## LuInCo4 (F-43m, Z = 4, X-ray diffraction)
Experimental results
unit cell volume: 348.3 Å³, or 14.51 Å³ per atom

## TiTc (CsCl type, Pm-3m, Z = 1, annealed at 700 °C, X-ray diffraction)
Experimental results
unit cell volume: 29.53 Å³, or 14.77 Å³ per atom